Calculated properties

formula  space group  measured  functional  remark  result
Zr2CrFe3  P63/mmc  -  r2SCAN  -  Cr quadrupolar coupling constant CQ (absolute value) 7.74 MHz; Cr NQR frequency ν_NQR (highest line) 3.87 MHz; electric field gradient Vzz at Fe -3.91 ×10²¹ V/m²; asymmetry parameter η of the Fe EFG tensor 0.05
Y3HfBi5  P63/mcm  -  r2SCAN+rVV10  -  reflectance dip wavelength 660 nm; R_min at the reflectivity dip 52 %
amorphous SiCOH (atomic ratio Si:C:O:H = 24:52:5:19, mass density 2.405 g cm⁻³)  -  -  r2SCAN+rVV10  a learned potential made the glass; this method failed its lab check; its conductivities tend to be low  Allen–Feldman (AF) thermal conductivity at T = 300 K 0.923 W/mK; thermal diffusivity α at 300 K 0.478 mm²/s
Ag2Te (disilver telluride)  P4/nmm  Ag2Te (P21/c): volume = 22.61 Å³/atom (diffraction)  r2SCAN  -  cell volume per atom 22.6 Å3/atom